Simulation summary

HISS+SOC gives Pb5CdS5Se (P3m1) (+2% uniaxial strain along [0001]) a computed smallest direct gap of 0.814 eV.

r²SCAN shifted to the HSE06 gap predicts that NdSmO2Se (P3m1) (remark: 4f levels left out) has a direct optical absorption onset E_onset at 1 μm⁻¹ of 4.08 eV, a computed absorption threshold measured from the band-gap energy of 0.96 eV, a direct optical absorption onset E_onset at 10 μm⁻¹ of 4.62 eV, an absorption coefficient at 589 nm from direct transitions of 0.00 per μm and a theoretical maximum power conversion efficiency of a 0.5 μm thick solar cell from direct absorption of 0.1 %.

r²SCAN shifted to the HSE06 gap gives CaAlF5 (Immm, No. 71) a direct optical absorption onset E_onset at 1 μm⁻¹ of 9.85 eV, a computed absorption threshold measured from the band-gap energy of 0.39 eV, a direct optical absorption onset E_onset at 10 μm⁻¹ of 10.86 eV, an absorption coefficient at 589 nm from direct transitions of 0.00 per μm and a theoretical maximum power conversion efficiency of a 0.5 μm thick solar cell from direct absorption of 0.0 %.

r²SCAN+U gives Na2MnP2O7 (P1, No. 1) a density-of-states mass of conduction electrons of 0.44 m_e, an effective DOS Nc (T = 300 K) of 7.3e+18 cm⁻³, an energy separation to the next conduction band of the same spin of 1.15 eV, an energy offset to the CBM of the other spin channel of 0.01 eV, a hole DOS effective mass of 11 m_e and a Nv at 300 K of 9.4e+20 cm⁻³.

r²SCAN predicts that Nd3BeCrS7 (P63) has a shear modulus G of 37.1 GPa, an elastic modulus (E) of 92.6 GPa, a Poisson's ratio ν of 0.25, a density ρ of 4.64 g/cc, a modulus of hydrostatic compression of 61.5 GPa and a universal anisotropic index of 0.10.

r²SCAN predicts that W2Cr (Cmcm) has an elastic tensor component C44 of 168 GPa, an elastic tensor component C55 of 132 GPa and an elastic tensor component C66 of 130 GPa.

Meep, on r²SCAN predicts that Ti3CO3 (P2_1/m, No. 11) has an ER of the wire-grid polarizer (WGP) at 365 nm of 9.9 dB and a TM transmittance of the wire-grid polarizer at 365 nm of 74 %.

r²SCAN predicts that Ba3Al2ThO8 (P-3m1, No. 164) has an in-plane (ab) hole effective mass of 6.7 m_e and a mh* (∥ c) of 4.1 m_e.

r²SCAN predicts that Ta6Co7 (R-3m, No. 166) has a volume per atom of 13.7 A^3/atom.

r²SCAN gives a random alloy of Ru0.733Fe0.267Si (Pm-3m) a volume per atom of 11.8 A^3/atom.

r²SCAN predicts that SrCuGe (P6_3/mmc, No. 194) has a DOS near EF (about ±0.2 eV) of 0.732 states/eV per atom.

r²SCAN gives Ru2AsP3 (Pm, No. 6) a peak electromechanical coupling k² of the shear thickness mode of 0.0 %, a maximum e31,f of a clamped film of 0.11 C/m2 and a maximum thin-film energy harvesting figure of merit of 0.05 GPa.

r²SCAN gives Hf2Ir6B (Fm-3m, No. 225) an ε2^inter(3 eV) of 28 and an ε2^inter(5 eV) of 13.

r²SCAN predicts that Ni2HfGe (Cmcm, No. 63) has an ε′(633 nm) of 3.8 and an absorptive part ε2 of the complex permittivity for 633 nm light of 22.

r²SCAN predicts that Co2FeAl (Fm-3m, No. 225) has a computed VBM–CBM gap of 0.00 eV.

r²SCAN+rVV10 predicts that C6H8NNaO5 (Ima2) has an energy above the convex hull of 293 meV atom⁻¹, a crystal binding energy relative to isolated atoms of 4.61 eV atom⁻¹ and a density ρ of 1.56 g/cc.

r²SCAN+SOC predicts that AsSeS (C2/m) (remark: The undoped crystal's own electrons and holes change the coefficient by 10 μV/K or more up to 10¹⁹ per cm³ at 600 K and up to 10²⁰ at 900 K, and the second set's often at heavier doping and lower temperature too. Those values, of which some even have their sign reversed, hang on the gap, and on giving electrons and holes the same relaxation time. r2SCAN usually makes a gap too narrow. HSE06 gives these bands a gap of 0.69 eV) has an intrinsic thermopower along the most conductive direction at 300 K of -595 uV/K, an intrinsic thermopower along the most conductive direction at 600 K of -348 uV/K, an intrinsic thermopower along the most conductive direction at 900 K of -278 uV/K, a Seebeck coefficient S of the undoped material at 300 K along the axis of second-highest conductivity of 287 uV/K, a Seebeck coefficient S of the undoped material at 600 K along the axis of second-highest conductivity of 402 uV/K and a Seebeck coefficient S of the undoped material at 900 K along the axis of second-highest conductivity of 332 uV/K.

r²SCAN+U gives monoclinic KCrF3 a volume per atom of 14.6 A^3/atom. In experiments on it, the volume is 14.55 Å³/atom (diffraction).

r²SCAN predicts that BaCrIO6 (P312) has an average net Bader charge per Ba atom of 1.72 e, an average net Bader charge per Cr atom of 1.88 e, an average net Bader charge per I atom of 3.57 e and an average net Bader charge per O atom of -1.19 e.

r²SCAN+U predicts that Ba2Cu3O4Br2 (I4/mmm, No. 139) has a 5p-projected electron count per Ba site in the occupied bands of 5.9, a normalized first moment of the occupied Ba 5p projected density of states about the VBM of -12.07 eV, a 3d-projected electron count per Cu site in the occupied bands of 9.2, a normalized first moment of the occupied Cu 3d projected density of states about the VBM of -4.28 eV, a 2p-projected electron count per O site in the occupied bands of 5.2 and a normalized first moment of the occupied O 2p projected density of states about the VBM of -3.24 eV.

r²SCAN+rVV10 predicts that In3SnBi (P21/m) has a shortest In–Sn distance of 2.96 Å, a shortest In–In distance of 3.00 Å and a shortest In–Bi distance of 3.10 Å.

r²SCAN+rVV10 gives Rb2AgNbS4 (Fddd, No. 70) an energy above the convex hull of 0.0 meV atom⁻¹, a crystal binding energy relative to isolated atoms of 4.18 eV atom⁻¹ and a density ρ of 3.59 g/cc.

r²SCAN+rVV10 gives C5H4AgN2O6Re (P2_1/c, No. 14) an energy above the convex hull of 213 meV atom⁻¹, a crystal binding energy relative to isolated atoms of 5.15 eV atom⁻¹, a density ρ of 3.46 g/cc and a formation energy per atom including spin-orbit coupling of -0.638 eV atom⁻¹.

vdW-DF3-opt2 predicts that Cs2CuCl4 (Pnma, No. 62) has a formation enthalpy of -1.57 eV atom⁻¹.